Computed values

[HSE06] K2SrPbGe2O7 (space group P3): theoretical bandgap = 4.77 eV
[HSE06] Sr₃Si₀.₅Ge₀.₅O (space group Pnma), random substitutional alloy: theoretical bandgap = 0.70 eV
[HSE06] cubic NaClO₃: theoretical bandgap = 7.70 eV
[HSE06] Ba₃SiO₅ (space group I4/mcm): theoretical bandgap = 5.01 eV
[HSE06] Sr2Fe(CO3)F5 (space group P21/c): theoretical bandgap = 4.04 eV
[rev-vdW-DF2] Ag₂ZnSiSSe₃ (space group Cm): theoretical bandgap = 0.39 eV
[HSEsol] Ga₅PSb₄ (space group R3m), constrained to the In₅PSb₄ lattice: theoretical bandgap = 0.00 eV
[HSE06] Pb₃LaRhTi₃O₁₂ (space group R3): theoretical bandgap = 3.03 eV
[N12-SX] GeAs₂ (space group Pa3̄): theoretical bandgap = 0.00 eV; vs experiment: GeAs2 (Pbam): band gap 1.06 eV
[HSE06] brezinaite (Cr₃S₄) (space group C2/m): theoretical bandgap = 0.15 eV
[an optimally tuned hybrid] C-type Sc₂O₃, using the r²SCAN-relaxed structure: theoretical bandgap = 6.45 eV; vs experiment: band gap 6.0 eV (cubic)
[PBEsol] stannite Cu₂HgSiTe₄ (space group I4̄2m) (remark: doubtful: the gap is so narrow that the bands may be crossed or inverted): theoretical bandgap = 0.05 eV